RbLi3F4 [I-42m] / r²SCANh / calculated minimum vertical gap between the valence and conduction bands 8.07 eV / theoretical density 2.98 g/cm3 / energy relative to competing phases 138 meV per atom
double perovskite Sc₂MnNiO₆ / r²SCAN+U+rVV10 / calculated minimum vertical gap between the valence and conduction bands 2.35 eV
monoclinic BaMgC₂O₆ [P2₁/m, No. 11] / r²SCAN / calculated minimum vertical gap between the valence and conduction bands 5.45 eV
NaNbTeS [P63mc] / HSE / calculated minimum vertical gap between the valence and conduction bands 1.46 eV
orthorhombic Tl₂BaO₄ (thallium barium oxide) [Pnma, No. 62] / HSE / calculated minimum vertical gap between the valence and conduction bands 1.34 eV / calculated band gap including spin-orbit coupling 1.32 eV
tetragonal Na₄AsI [I4₁/amd, No. 141] / HSE / calculated minimum vertical gap between the valence and conduction bands 1.45 eV
rhombohedral NaInO₂ (sodium indium oxide) [R3̄m, No. 166] / HSE / calculated minimum vertical gap between the valence and conduction bands 3.68 eV / theoretical density 5.69 g/cm3 / energy relative to competing phases -155 meV per atom; vs experimental value: band gap 3.9 eV (rhombohedral delafossite, powder, diffuse reflectance spectroscopy)
monoclinic CsAs₂F₇ [C2, No. 5] / r²SCAN / calculated minimum vertical gap between the valence and conduction bands 5.61 eV
double perovskite Cs2AgInF6 [Fm-3m] / HSE / calculated minimum vertical gap between the valence and conduction bands 4.30 eV / theoretical density 5.21 g/cm3 / energy relative to competing phases -29 meV per atom
triclinic Ag₂InRhF₈ (silver indium rhodium fluoride) [P1̄, No. 2] / HSE / calculated minimum vertical gap between the valence and conduction bands 3.11 eV
Th2Se3S [Pmc21] / HSE / calculated minimum vertical gap between the valence and conduction bands 1.16 eV
orthorhombic RbGaH₂ (rubidium gallium hydride) [Pnma, No. 62] / HSE / calculated minimum vertical gap between the valence and conduction bands 1.92 eV
beta-Ni₂P₂O₇ / r²SCAN+U / calculated minimum vertical gap between the valence and conduction bands 4.19 eV
Pb2InNbO6 [R3] / r²SCAN / calculated minimum vertical gap between the valence and conduction bands 3.25 eV
AgAuBr3Cl [C2] / HSE / calculated minimum vertical gap between the valence and conduction bands 1.69 eV
ZrSn(BO3)2 [R-3] / r²SCAN+rVV10 / calculated minimum vertical gap between the valence and conduction bands 3.73 eV
tetragonal CsAgCl₃ (cesium silver chloride) [I4/mmm, No. 139] / HSEsol / calculated minimum vertical gap between the valence and conduction bands 0.41 eV / theoretical density 4.15 g/cm3 / energy relative to competing phases -39 meV per atom
rhombohedral Bi₂CoMnO₆ (bismuth cobalt manganese oxide) [R3, No. 146] / HSE / calculated minimum vertical gap between the valence and conduction bands 2.35 eV / theoretical density 8.67 g/cm3
monoclinic RbAgBr₄ (rubidium silver bromide) [P2₁/c, No. 14] / HSE / calculated minimum vertical gap between the valence and conduction bands 1.62 eV
tetragonal CsBF₄ [P4₂/nmc, No. 137] / HSE / calculated minimum vertical gap between the valence and conduction bands 10.00 eV
K2C3O7 [C2] / HSE / calculated minimum vertical gap between the valence and conduction bands 7.11 eV
monoclinic Ca₃B₂O₄F₄ [C2, No. 5] / HSE / calculated minimum vertical gap between the valence and conduction bands 7.74 eV
Mg3N2 [Pn-3m] / HSE / calculated minimum vertical gap between the valence and conduction bands 2.43 eV / theoretical density 2.68 g/cm3; vs experimental value: Mg3N2 (Ia-3): band gap 2.8 eV; Mg3N2 (cubic, Ia-3): density 2.71 g/cm³ (298 K)
orthorhombic BaFeF₄ (barium iron fluoride) [Cmc2₁, No. 36] / HSE / calculated minimum vertical gap between the valence and conduction bands 4.08 eV